First-principles data

r²SCAN gives ScFe₄P₁₂ [Im3̄] a field gradient Vzz (Sc) of 0.00 ×10²¹ V/m², a field gradient Vzz (Fe) of 5.13 ×10²¹ V/m², a field gradient's asymmetry (Fe) of 0.00, a field gradient Vzz (P) of -5.46 ×10²¹ V/m² and a field gradient's asymmetry (P) of 0.69. r2SCAN+rVV10 gives NdAuSb₂ [P4/nmm] (remark: 4f levels left out) a calculated band gap with spin-orbit coupling of 0.00 eV. r²SCAN predicts that BAl₂N₃ [Cc] (+2% biaxial strain in the (100) plane) has a calculated smallest direct gap of 3.831 eV. r²SCAN predicts that hexagonal dicobalt germanide has a lowest optical phonon at the zone centre (negative if imaginary) of 80.47 cm⁻¹. HSE predicts that a Seᵢ⁰ center in W₂Se₃Te [P6̄m2] (48-atom cell) has a calculated widest gap near the Fermi level of 0.915 eV and a calculated gap between filled and empty levels of 0.915 eV. GW (G0W0@PBEsol) predicts that Mn₃Fe [Pm3̄m] has a calculated band gap of 0.00 eV. r²SCAN gives Sc₆IrZn₃ [P2₁/m] a plasma frequency of 1.66 eV, a rms Fermi velocity of 1.81 ×10⁵ m/s, a resistivity times mean free path of 36.2 ×10⁻¹⁶ Ω m², a lowest plasma frequency of 1.44 eV, a highest plasma frequency of 1.87 eV and a resistivity times mean free path along best axis of 29.8 ×10⁻¹⁶ Ω m². As measured, CsHgBr3 (trigonal noncentrosymmetric, P32) has a band gap of 3.0 eV (powder, UV-vis diffuse reflectance). r2SCAN+rVV10 predicts that CsHgBr₃ [P3₁21] has a calculated band gap of 1.52 eV. r²SCAN predicts that LaCu₃Se₃ [R3̄] has an energy above hull of 38 meV/atom, a cohesive energy of 4.23 eV/atom and a density of 6.34 g/cm³. HSE gives Dy2NiMnO6 [P21/c] (remark: 4f levels left out) a calculated least direct gap of 3.36 eV. r²SCAN predicts that Y₆Ni₂N [P2₁/c] has a volume of 23.1 Å³ per atom. r2SCAN+rVV10 predicts that a film of La₂Hf₂O₇(110) on NiSi₂(110) (remark: an idealized interface; this method failed its lab check) has an inverse interface capacitance with frozen ions of 5.1 m²/F and an added equivalent oxide thickness with frozen ions of 1.7 Å.